DFT results

Formula	Symmetry	System	Method	Remark	E_f [eV per atom]	expt.
cesium copper iron selenide (CsCuFe2Se4)	Pma2, orthorhombic	-	DFT (r2SCAN)	-	-0.67	-
intermetallic CrMnRh2	P4/mmm, tetragonal	-	DFT (r2SCAN)	-	-0.29	-
Ti2C (dititanium carbide)	R-3m, rhombohedral	-	RPA@r²SCAN	-	-0.67	-
intermetallic Ni3Rh8	C2/m, monoclinic	-	DFT (r2SCAN)	-	0.04	-
Mg5 Se4 Te1	I4/m, tetragonal	-	DFT (r2SCAN)	-	-1.34	-
lanthanum palladium silicide (La2Pd5Si)	I4mm, tetragonal	-	DFT (r2SCAN)	-	-0.83	-
C8H8BrNO2	P21/c	-	r²SCAN+rVV10	-	-0.22	-
rubidium antimonide (RbSb)	P212121, orthorhombic	-	optB88-vdW	-	-0.51	formation enthalpy = -100 kJ/mol (298.15 K, National Bureau of Standards selected value)
Mg4GeN4	P-1	-	DFT (r2SCAN)	-	-0.82	-
Sc3Fe7B2	R-3m	-	DFT (r2SCAN)	-	-0.26	-
intermetallic TiNbAuAl	Pmmm, orthorhombic	-	DFT (r2SCAN)	-	-0.41	-
Br3 Cl4 K3 Mn2	Immm, orthorhombic	-	r²SCAN+U+rVV10	-	-1.79	-
MgCdO2	R-3m	-	DFT (PBEsol)	-	-1.87	-
C4H6N4O3S2	P-1, triclinic	-	r²SCAN+rVV10	-	-0.32	-
(WxFe1−x)2B (x = 0.25)	I4/mcm, tetragonal	configurationally random alloy	DFT (r2SCAN)	-	-0.15	-
barium strontium tin oxide (Ba3SrSn4O12)	Pmmm, orthorhombic	-	DFT (r2SCAN)	-	-2.46	-
AgAlSe2 (silver aluminum selenide)	P3m1, trigonal	-	DFT (r2SCAN)	-	-0.64	-
F7 O1 P1 Sn1	Pbca, orthorhombic	-	r²SCAN+rVV10	-	-2.65	-
Rb2NpSbTe4	P2/m	-	r²SCAN+rVV10	-	-1.01	-
bcc palladium	-	-	DFT (r2SCAN)	-	0.05	-
intermetallic La2NiSn2	C2/m, monoclinic	-	DFT (r2SCAN)	-	-0.73	-
aluminum molybdenum fluoride (AlMoF6)	Fm-3m, cubic	-	r²SCAN+U	-	-3.32	-
calcium silver phosphide (CaAgP)	P4/nmm, tetragonal	-	DFT (r2SCAN)	-	-0.81	-
cobalt palladium telluride (Co2PdTe6)	P-31m, trigonal	-	r²SCAN+rVV10	-	-0.24	-
barium manganese titanium oxide (BaMn3Ti18O38)	P-1, triclinic	-	r²SCAN+U	-	-3.18	-
CrIrAl5	P4/mmm	-	DFT (r2SCAN)	-	-0.43	-
Ge5 Se4 Te1	Immm, orthorhombic	-	DFT (r2SCAN)	-	-0.10	-
hafnium gold boride (Hf2AuB2)	Cmmm, orthorhombic	-	DFT (r2SCAN)	-	-0.80	-
As1 P1 Sb2 Th4	P2/m, monoclinic	-	r²SCAN+rVV10	-	-1.39	-
intermetallic Ca2Rh4InGa3	P-4m2, tetragonal	-	DFT (r2SCAN)	-	-0.70	-
intermetallic Hf2TaMn9	R-3m, rhombohedral	-	DFT (r2SCAN)	-	0.02	-
Pb3 S3 Se1 Zn1	R3m, rhombohedral	-	LAK	doubtful: it includes the strain energy of another functional's geometry	-0.63	-